First-principles data

- KI (Fm-3m): PET-OMAD-S (machine-learned potential) cell volume per atom 43.0 Å³ per atom; vs experiment: volume = 44.09 Å³/atom (diffraction)
- lithium tetraiodozincate (I4̄): r²SCAN+rVV10 E_f -1.06 eV per atom
- cristobalite-type BAsO4 (I-4), at 10 GPa: vdW-DF-cx hole effective mass (harmonic mean over directions) 2.610 m_0
- half-Heusler HoPtSb: r2SCAN meta-GGA theoretical density 11.39 g/cc, energy relative to the most stable decomposition products -199 meV per atom